Calculated properties

Cmcm AgCuS(100) on Pc Ag2ZnSiS4(010) by r²SCAN+rVV10 -> ideal work of separation 0.627 J m-2, minimum distance across the interface d_min 2.26 angstrom, dipole potential step across the interface 0.0225 eV
Pd3ScS4 in #223 by r²SCAN -> interband part of Im ε(ω) at a photon energy of 3 eV 12, interband part of Im ε(ω) at a photon energy of 5 eV 6.4
B4 MgSe, Se 3d5/2 core electrons by HSE -> VBM-referenced binding energy (BE) 51.78 eV
C38-type MnAlGe, +2% (110) biaxial strain by HSE -> DOS within ~0.2 eV of EF 0.255 states/eV per atom, spin polarization near EF -4.34 %, maximum spin magnetic moment on a single atom 3.915 Bohr magnetons; vs lab value: unstrained MnAlGe (Cu2Sb type, P4/nmm): ordered moment = 1.7 μB (for Mn, M(I) site)
CaCoCmO4 in #107 by r²SCAN+U -> size of the spin moment μS per curium atom with spin-orbit interaction included 6.13 Bohr magnetons
NbSeO5 in #1 by r²SCAN+rVV10 -> modulus of elasticity in shear 31.4 GPa, modulus of elasticity 76.3 GPa, Poisson ratio (ν) 0.22, density ρ 4.40 g/cm3, modulus of hydrostatic compression 38.6 GPa, universal elastic anisotropy (AU) 3.2
I4/mmm MoSi2(001) on Fm-3m VN(100) by r²SCAN+rVV10 -> ideal work of separation 1.71 J m-2, minimum distance across the interface d_min 1.80 angstrom, contact potential 0.86 eV
Ruddlesden–Popper Sr3Ti2O7, geometry optimized with r2SCAN by PBE0 -> computed minimum direct energy gap 4.46 eV
Ti5MnIr4 in P4/mmm by r²SCAN -> number of 3d electrons per titanium atom in filled states 2.8, DOS-weighted average of E − EF over occupied Ti 3d states -2.83 eV, number of 3d electrons per manganese atom in filled states 6.0, DOS-weighted average of E − EF over occupied Mn 3d states -1.76 eV, number of 5d electrons per iridium atom in filled states 8.0, DOS-weighted average of E − EF over occupied Ir 5d states -3.81 eV
Ba2TiS4 in #11 by r²SCAN+rVV10 -> average volume per atom 27.8 A^3/atom; vs lab value: Ba2TiS4 (Pnma): volume = 27.27 Å³/atom (diffraction)
Fe6Co5Ni, (10-10) thin film, ≈10-Å-thick layer, film plane {211} in the underlying cubic frame, outermost Fe exchanged for Ru by r²SCAN (remark: doubtful: this method may have relaxed the cell to another structure than the given one) -> work function Φ 4.37 eV
layered perovskite K2La2Ti3O10, holes by r²SCAN+SOC -> Seebeck coefficient (1e+18 cm⁻³ doping, 300 K) 764 uV/K, Seebeck coefficient (1e+19 cm⁻³ doping, 300 K) 565 uV/K, Seebeck coefficient (1e+20 cm⁻³ doping, 300 K) 367 uV/K, Seebeck coefficient (1e+21 cm⁻³ doping, 300 K) 174 uV/K